## GeSb₂Se₄ [R-3m], conduction electrons
HSE06 + SOC results
thermoelectric power (TEP) at 600 K with doping of 1e+18 per cubic centimetre: -288 μV K⁻¹
thermoelectric power (TEP) at 600 K with doping of 1e+19 per cubic centimetre: -211 μV K⁻¹
thermoelectric power (TEP) at 600 K with doping of 1e+20 per cubic centimetre: -105 μV K⁻¹

## In₈PdNi₃ [Pm-3m]
MS-PBEl results
calculated band gap E_g: 0.0 eV

## BiIn₃Mg₄ [Pmma]
DFT-r2SCAN results
average Mg Bader charge: 1.40 e
average In Bader charge: -1.36 e
average Bi Bader charge: -1.51 e

## Ag₂RbAsS₄ [P3₁21]
r2SCAN+rVV10 results
bulk modulus B_0: 42 GPa

## Fe₆Ni₃TeO₁₅ [R32]
r2SCAN+U results
crystal density: 5.68 g/cm^3
energy above the convex hull of competing phases: 19 meV per atom

## Tl3Mn2HfSe6 [C2/m]
r2SCAN+rVV10 results
occupation n_6s per Tl atom: 1.8
occupied Tl 6s band center relative to the Fermi level: -4.94 eV
occupation n_6p per Tl atom: 1.0
occupation n_3d per Mn atom: 5.3
occupied Mn 3d band center relative to the Fermi level: -3.21 eV
occupation n_5d per Hf atom: 2.6

## NiCuCaF₆ [P4₂nm]
DFT-HSE06 results
calculated E_g (direct): 4.27 eV

## NiHf₆Te₂ [P-62m]
DFT-r2SCAN results
electric field gradient V_zz at Te: -6.86 ×10²¹ V/m²
EFG asymmetry parameter η at the Te site: 0.00

## PtCo₃Mg₄Sb₄ [P-43m]
DFT-HSE06 results
calculated band gap E_g: 0.0 eV

## C12H10Cl2N2S2 [Cc]
r2SCAN+rVV10 results
occupation n_3p per S atom: 3.9
centre of gravity of the occupied S 3p states with respect to the top of the valence band: -3.05 eV
occupation n_3p per Cl atom: 5.1
centre of gravity of the occupied Cl 3p states with respect to the top of the valence band: -3.81 eV

## ScSrLiF₆ [P-31c]
DFT-r2SCAN results
hole eff. mass (ab plane): 23 mₑ
effective hole mass along the crystallographic c axis: 16 mₑ

## antiperovskite Ca3NBi [Pm-3m]
r2SCAN+rVV10 results
mean atomic volume: 23 Å^3/atom
observed: volume = 23.36 Å³/atom (diffraction)

## Cr₃Fe₂Ag₃Li₄O₁₆ [R3m]
r2SCAN+U results
crystal density: 4.71 g/cm^3
energy above the convex hull of competing phases: 89 meV per atom
DOS(E_F): 0.06 per eV per atom

## C₇H₅NO₅Sr [P-1]
r2SCAN+rVV10 results
electron DOS effective mass: 9.8 mₑ
N_C (300 K): 7.7e+20 cm⁻³
energy separation between the two lowest conduction bands: 0.08 eV
hole effective mass m_p*: 8.4 mₑ
density of states effective mass of holes: 8.9 mₑ
300 K effective density of valence-band states N_V: 6.7e+20 cm⁻³

## Al₃Co₃MoTa [Pmm2]
rVV10 results
magnetic moment: 0.3 μ_B/atom

## ZnAlAsSe [R3m]
r2SCAN shifted to the HSE06 gap results
calculated E_onset − E_g: 0.14 eV
direct absorption onset at α = 10 μm⁻¹: 3.72 eV
absorption coefficient at 589 nm from direct transitions: 0.00 per μm
ideal PCE at 0.5 μm absorber thickness (direct transitions only): 11.1 %